MgCo₂Ge (Fm3̄m, cubic)
functional: r²SCAN
volume: 12.2 Å³/atom

Mg₂MoInO₆ (R3, rhombohedral)
functional: HSE
volume: 11.0 Å³/atom

Si28BC31P4 (P-43m)
functional: r²SCAN
volume: 10.3 Å³/atom

C₆H₃Cl₃ (C2/c, monoclinic), biaxial ε∥ = -2.4%, (001) plane
functional: PET-OMat-S+D3(BJ) (machine-learned potential)
volume: 14.3 Å³/atom

erlichmanite (osmium(IV) sulfide)
functional: r2SCAN0
volume: 14.6 Å³/atom
experiment: volume = 14.79 Å³/atom (diffraction)

YCo₃ (R3̄m, rhombohedral), under uniaxial strain of +1.6% in the [0001] direction
functional: GGA-PBEsol
volume: 14.0 Å³/atom
experiment: unstrained YCo3 (R-3m): volume = 14.79 Å³/atom (diffraction)

rhombohedral GeSe (R3m)
functional: HSE
volume: 23.4 Å³/atom
experiment: GeSe (Pnma): volume = 22.91 Å³/atom (diffraction)

Sc₂CuGa (P4/mmm, tetragonal)
functional: rev-vdW-DF2
volume: 17.8 Å³/atom

CaIn2Sb (P4/mmm)
functional: LDA
volume: 25.0 Å³/atom

La₄SiO₂ (Cmcm, orthorhombic)
functional: r²SCAN
volume: 22.7 Å³/atom

Na₆WO₄(O₂)₂ (Fd3̄m, cubic)
functional: r²SCAN
volume: 17.0 Å³/atom

SrPd3Li2 (P6/mmm)
functional: PET-OMat-S (machine-learned potential)
volume: 18.1 Å³/atom

Ir₈Ni (I4/mmm, tetragonal)
functional: MACE-MPA-0 (machine-learned potential)
volume: 14.1 Å³/atom

Ca2Pt3Al4Si (P-4m2)
functional: r²SCAN
volume: 18.6 Å³/atom

CaGe(PO₄)₂ (C2/c, monoclinic)
functional: r2SCAN+rVV10
volume: 11.4 Å³/atom
experiment: volume = 11.48 Å³/atom (293 K, diffraction)

Ag2HgPdCl6 (P-1)
functional: r2SCAN+rVV10
volume: 23.6 Å³/atom

MgCr₂TaO₆ (R3, rhombohedral)
functional: r²SCAN
remark: doubtful: the run may have ended in a false, metastable or unconverged electronic or spin state
volume: 10.3 Å³/atom

Bi₂GeS (I4̄2d, tetragonal)
functional: r²SCAN
volume: 34.3 Å³/atom

MnInGaAlO₆ (P3m1, trigonal)
functional: HSE
volume: 10.5 Å³/atom

RbCuGeS₃ (P4cc, tetragonal)
functional: HSE
volume: 27.0 Å³/atom

Gd₂SiO₄Te (Pbcm, orthorhombic)
functional: r²SCAN
volume: 15.2 Å³/atom
experiment: volume = 15.05 Å³/atom (153 K, diffraction)

HgPb₄SSe₄ (R3m, rhombohedral)
functional: GGA-PBEsol
volume: 34.8 Å³/atom

platinum disulphide (Fd3̄m, cubic)
functional: LDA
volume: 19.9 Å³/atom
experiment: PtS2 (P-3m1): volume = 18.26 Å³/atom (diffraction)

CdH2F4 (Fddd)
functional: r²SCAN
volume: 10.3 Å³/atom

C₇H₈AgN₃O₄ (P1̄, triclinic)
functional: r2SCAN+rVV10
volume: 9.6 Å³/atom
experiment: volume = 9.93 Å³/atom (173 K, diffraction)

V6Ni3Pt (Amm2), at 8 GPa
functional: GGA-PBEsol
volume: 11.9 Å³/atom

SrMg₄Pd (Pmma, orthorhombic)
functional: revTPSS
volume: 24.7 Å³/atom

Cu₂SiS₃ (Imm2, orthorhombic), biaxial ε∥ = -1.5%, (010) plane
functional: MACE-MPA-0 (machine-learned potential)
volume: 17.4 Å³/atom

Mg₄HfTiO₈ (P1̄, triclinic)
functional: MACE-MPA-0 (machine-learned potential)
volume: 12.6 Å³/atom

tungsten digermanide (I4/mmm, tetragonal), biaxial ε∥ = -1%, (001) plane
functional: GGA-PBEsol
volume: 14.7 Å³/atom

Zn₂NI (Pnma, orthorhombic)
functional: r²SCAN
volume: 19.8 Å³/atom

Li2TlLaO4 (I-42m)
functional: r²SCAN
volume: 13.0 Å³/atom